Simulation summary

tetragonal Cu<sub>5</sub>Au<sub>2</sub>Si (#139)
functional: DFT (r2SCAN)
hull distance: 36 meV per atom
energy of cohesion: 3.91 eV atom⁻¹
DOS at E<sub>F</sub>: 0.28 per eV per atom
γ<sub>band</sub>: 5.20 mJ/(mol K²)
density ρ: 11.71 g/cm^3
heat of formation with spin-orbit effects included: -0.037 eV atom⁻¹

rhombohedral Lu<sub>3</sub>AlO<sub>6</sub> (#148)
functional: DFT (r2SCAN)
S<sub>vib</sub>(50 K): 13 J/(mol K)
S<sub>vib</sub>(100 K): 47 J/(mol K)
S<sub>vib</sub>(200 K): 124 J/(mol K)
S<sub>vib</sub>(298 K): 193 J/(mol K)
S<sub>vib</sub>(600 K): 343 J/(mol K)
S<sub>vib</sub>(1000 K): 465 J/(mol K)

tetragonal YPd<sub>9</sub>Au<sub>2</sub> (#123)
functional: DFT (r2SCAN)
hull distance: 18 meV per atom
energy of cohesion: 4.32 eV atom⁻¹
DOS at E<sub>F</sub>: 0.92 per eV per atom
γ<sub>band</sub>: 26.0 mJ/(mol K²)
density ρ: 12.39 g/cm^3
heat of formation with spin-orbit effects included: -0.332 eV atom⁻¹

monoclinic ordered Cs<sub>0.5</sub>Li<sub>0.5</sub>Cl (#15)
functional: r2SCAN+rVV10
constant-volume heat capacity at 50 K: 21.6 J/(mol K)
constant-volume heat capacity at 100 K: 33.0 J/(mol K)
constant-volume heat capacity at 200 K: 42.6 J/(mol K)
constant-volume heat capacity at 298 K: 46.0 J/(mol K)
constant-volume heat capacity at 600 K: 48.8 J/(mol K)
constant-volume heat capacity at 1000 K: 49.4 J/(mol K)

triclinic Ag<sub>2</sub>CrF<sub>6</sub> (#2)
functional: r2SCAN+U
hull distance: 19 meV per atom
DOS at E<sub>F</sub>: 0.08 per eV per atom
γ<sub>band</sub>: 1.80 mJ/(mol K²)
density ρ: 5.23 g/cm^3

tetragonal Ti<sub>3</sub>CrRh<sub>2</sub> (#123)
functional: DFT (r2SCAN)
hull distance: 26 meV per atom
energy of cohesion: 5.32 eV atom⁻¹
DOS at E<sub>F</sub>: 0.64 per eV per atom
γ<sub>band</sub>: 9.00 mJ/(mol K²)
density ρ: 7.69 g/cm^3

cubic HfFe<sub>2</sub>Al (#225), under uniaxial strain of +2% in the [110] direction
functional: PBEsol+DMFT
electronic specific heat coefficient: 25.968 mJ/(mol K²)

monoclinic Sr<sub>2</sub>AgBiO<sub>6</sub> (#14)
functional: DFT (r2SCAN)
S<sub>vib</sub>(50 K): 23 J/(mol K)
S<sub>vib</sub>(100 K): 72 J/(mol K)
S<sub>vib</sub>(200 K): 168 J/(mol K)
S<sub>vib</sub>(298 K): 243 J/(mol K)
S<sub>vib</sub>(600 K): 400 J/(mol K)
S<sub>vib</sub>(1000 K): 523 J/(mol K)

hexagonal Tm<sub>5</sub>NiPb<sub>3</sub> (#193)
functional: DFT (r2SCAN)
remark: 4f levels left out
hull distance: 8 meV per atom
DOS at E<sub>F</sub>: 0.69 per eV per atom
γ<sub>band</sub>: 14.58 mJ/(mol K²)
density ρ: 11.02 g/cm^3
heat of formation with spin-orbit effects included: -0.647 eV atom⁻¹

monoclinic Zr<sub>3</sub>ZnAl<sub>3</sub> (#12)
functional: DFT (r2SCAN)
hull distance: 75 meV per atom
energy of cohesion: 4.65 eV atom⁻¹
DOS at E<sub>F</sub>: 0.54 per eV per atom
γ<sub>band</sub>: 8.89 mJ/(mol K²)
density ρ: 5.30 g/cm^3

orthorhombic La<sub>2</sub>Pd<sub>5</sub>Ga<sub>3</sub> (#72)
functional: DFT (r2SCAN)
hull distance: 21 meV per atom
energy of cohesion: 4.53 eV atom⁻¹
DOS at E<sub>F</sub>: 0.54 per eV per atom
γ<sub>band</sub>: 12.6 mJ/(mol K²)
density ρ: 8.74 g/cm^3

cubic OsTeSe (#198), element: Te
functional: a learned potential, harmonic, at constant volume, on a structure that the potential relaxed and DFT didn't
lattice specific heat C<sub>v</sub> at 298 K (harmonic phonons, ML potential): 69.9 J/(mol K)

SrHf(BO3)2 (R-3)
functional: DFT (r2SCAN)
S<sub>vib</sub>(50 K): 15 J/(mol K)
S<sub>vib</sub>(100 K): 50 J/(mol K)
S<sub>vib</sub>(200 K): 120 J/(mol K)
S<sub>vib</sub>(298 K): 178 J/(mol K)
S<sub>vib</sub>(600 K): 310 J/(mol K)
S<sub>vib</sub>(1000 K): 424 J/(mol K)

BaGe3 (I4/mmm)
functional: DFT (r2SCAN)
hull distance: 142 meV per atom
energy of cohesion: 3.75 eV atom⁻¹
DOS at E<sub>F</sub>: 0.39 per eV per atom
γ<sub>band</sub>: 3.72 mJ/(mol K²)
density ρ: 5.99 g/cm^3
measured: Sommerfeld coefficient 6.32 mJ/(mol K²) (from the heat capacity, on a polycrystal)

orthorhombic LaPd<sub>2</sub>Pt<sub>2</sub>Ag (#44)
functional: PBEsol+DMFT
electronic specific heat coefficient: 13.596 mJ/(mol K²)

cubic TiOsCoGa (#216)
functional: PBEsol+DMFT
electronic specific heat coefficient: 1.596 mJ/(mol K²)

hexagonal Sr<sub>2</sub>PdCuAs<sub>2</sub> (#187)
functional: DFT (r2SCAN)
hull distance: 0.0 meV per atom
energy of cohesion: 3.91 eV atom⁻¹
DOS at E<sub>F</sub>: 0.21 per eV per atom
γ<sub>band</sub>: 3.00 mJ/(mol K²)
density ρ: 5.94 g/cm^3

monoclinic CsFe<sub>2</sub>Cl<sub>8</sub> (#12)
functional: r2SCAN+U+rVV10
hull distance: 104 meV per atom
DOS at E<sub>F</sub>: 0.12 per eV per atom
γ<sub>band</sub>: 3.0 mJ/(mol K²)
density ρ: 2.62 g/cm^3

orthorhombic ordered Ba<sub>0.625</sub>Sr<sub>0.125</sub>Ca<sub>0.25</sub> (#63)
functional: DFT (r2SCAN)
hull distance: 63 meV per atom
energy of cohesion: 1.97 eV atom⁻¹
DOS at E<sub>F</sub>: 0.92 per eV per atom
γ<sub>band</sub>: 2.17 mJ/(mol K²)
density ρ: 2.93 g/cm^3

BaMnCoP<sub>2</sub>, (100)-cut slab, thickness ~8 Å, Cu replacing the outermost Mn atoms
functional: PBEsol+DMFT
electronic specific heat coefficient: 13.390 mJ/(mol K²)

hexagonal La<sub>3</sub>NiInS<sub>7</sub> (#173)
functional: DFT (r2SCAN)
constant-volume heat capacity at 50 K: 85 J/(mol K)
constant-volume heat capacity at 100 K: 180 J/(mol K)
constant-volume heat capacity at 200 K: 256 J/(mol K)
constant-volume heat capacity at 298 K: 278 J/(mol K)
constant-volume heat capacity at 600 K: 294 J/(mol K)
constant-volume heat capacity at 1000 K: 298 J/(mol K)

tetragonal TiGaAl<sub>2</sub> (#139)
functional: DFT (r2SCAN)
hull distance: 0.0 meV per atom
energy of cohesion: 4.12 eV atom⁻¹
DOS at E<sub>F</sub>: 0.36 per eV per atom
γ<sub>band</sub>: 3.40 mJ/(mol K²)
density ρ: 4.56 g/cm^3

cubic Ca<sub>2</sub>MgIn (#225)
functional: DFT (r2SCAN)
hull distance: 4 meV per atom
energy of cohesion: 2.44 eV atom⁻¹
DOS at E<sub>F</sub>: 0.46 per eV per atom
γ<sub>band</sub>: 4.36 mJ/(mol K²)
density ρ: 3.14 g/cm^3

tetragonal Zr<sub>5</sub>Ru<sub>4</sub>Pd (#123)
functional: DFT (r2SCAN)
hull distance: 30 meV per atom
energy of cohesion: 6.46 eV atom⁻¹
DOS at E<sub>F</sub>: 0.53 per eV per atom
γ<sub>band</sub>: 12.4 mJ/(mol K²)
density ρ: 9.12 g/cm^3

orthorhombic Y<sub>6</sub>Zn<sub>5</sub>Sn (#65)
functional: DFT (r2SCAN)
hull distance: 45 meV per atom
energy of cohesion: 3.40 eV atom⁻¹
DOS at E<sub>F</sub>: 0.80 per eV per atom
γ<sub>band</sub>: 22.7 mJ/(mol K²)
density ρ: 5.80 g/cm^3
heat of formation with spin-orbit effects included: -0.459 eV atom⁻¹

hexagonal Ca<sub>6</sub>CoN<sub>5</sub> (#193)
functional: DFT (r2SCAN)
S<sub>vib</sub>(50 K): 13 J/(mol K)
S<sub>vib</sub>(100 K): 62 J/(mol K)
S<sub>vib</sub>(200 K): 176 J/(mol K)
S<sub>vib</sub>(298 K): 269 J/(mol K)
S<sub>vib</sub>(600 K): 458 J/(mol K)
S<sub>vib</sub>(1000 K): 607 J/(mol K)

cubic Mg<sub>16</sub>Al<sub>13</sub> (#217)
functional: DFT (r2SCAN)
hull distance: 20 meV per atom
energy of cohesion: 2.55 eV atom⁻¹
DOS at E<sub>F</sub>: 0.32 per eV per atom
γ<sub>band</sub>: 22.0 mJ/(mol K²)
density ρ: 2.16 g/cm^3

LaYGaAl (F-43m)
functional: DFT (r2SCAN)
hull distance: 109 meV per atom
energy of cohesion: 4.13 eV atom⁻¹
DOS at E<sub>F</sub>: 0.37 per eV per atom
γ<sub>band</sub>: 3.48 mJ/(mol K²)
density ρ: 5.35 g/cm^3

La2RhSn8 (P4/mmm)
functional: DFT (r2SCAN)
hull distance: 41 meV per atom
energy of cohesion: 4.07 eV atom⁻¹
DOS at E<sub>F</sub>: 0.32 per eV per atom
γ<sub>band</sub>: 8.4 mJ/(mol K²)
density ρ: 7.78 g/cm^3
heat of formation with spin-orbit effects included: -0.492 eV atom⁻¹

BaBi5 (Immm)
functional: r2SCAN+rVV10
hull distance: 58 meV per atom
energy of cohesion: 2.84 eV atom⁻¹
DOS at E<sub>F</sub>: 0.55 per eV per atom
γ<sub>band</sub>: 7.80 mJ/(mol K²)
density ρ: 9.54 g/cm^3
heat of formation with spin-orbit effects included: -0.357 eV atom⁻¹

tetragonal V<sub>2</sub>Ni<sub>6</sub>Cu (#136)
functional: DFT (r2SCAN)
hull distance: 53 meV per atom
energy of cohesion: 4.72 eV atom⁻¹
DOS at E<sub>F</sub>: 0.88 per eV per atom
γ<sub>band</sub>: 18.54 mJ/(mol K²)
density ρ: 8.73 g/cm^3

orthorhombic ordered ZrGe<sub>0.5</sub>Si<sub>0.5</sub> (#38)
functional: DFT (r2SCAN)
hull distance: 17 meV per atom
energy of cohesion: 5.89 eV atom⁻¹
DOS at E<sub>F</sub>: 0.23 per eV per atom
γ<sub>band</sub>: 1.10 mJ/(mol K²)
density ρ: 6.48 g/cm^3